Computed values

compound; space group; system; lab value; method; theoretical band-gap energy [eV]
zinc indium sulfide; R3m; -; ZnIn2S4 (layered): band gap = 2.96 eV (77 K, E perpendicular to c, reflectivity); HSE06+D3; 1.24
AgPdF₄; P2₁/c; -; -; DFT (r2SCAN); 0.32
sodium; Im3̄m; at 4 GPa; Na (bcc, Im-3m) at ambient pressure: band gap = 0 eV (a metal, no gap); revTPSS; 0.00
thallium gallium telluride; -; freestanding sheet; -; DFT (PBEsol); 0.66
YBiI₆; R3; freestanding sheet, 2 layers; -; DFT (LDA); 2.85
AgPbBiF₈; I4̄; -; -; DFT (r2SCAN); 1.12
RbLaHf₂O₆; P4/mmm; -; -; hybrid DFT (HSE06); 4.95
AgAl₃; I4/mmm; -; -; DFT (PBE); 0.00
La₇Pd₃; P6₃mc; -; band gap = 0 eV (a metal, no gap); DFT (r2SCAN); 0.00
Na₄HgP₂; R3̄m; -; -; G0W0 with spin-orbit coupling; 2.06
Ba₃Ti₂GeO₉; C2; -; -; DFT (r2SCAN); 2.72
indium niobate; P2/c; -; -; hybrid DFT (HSE06); 4.84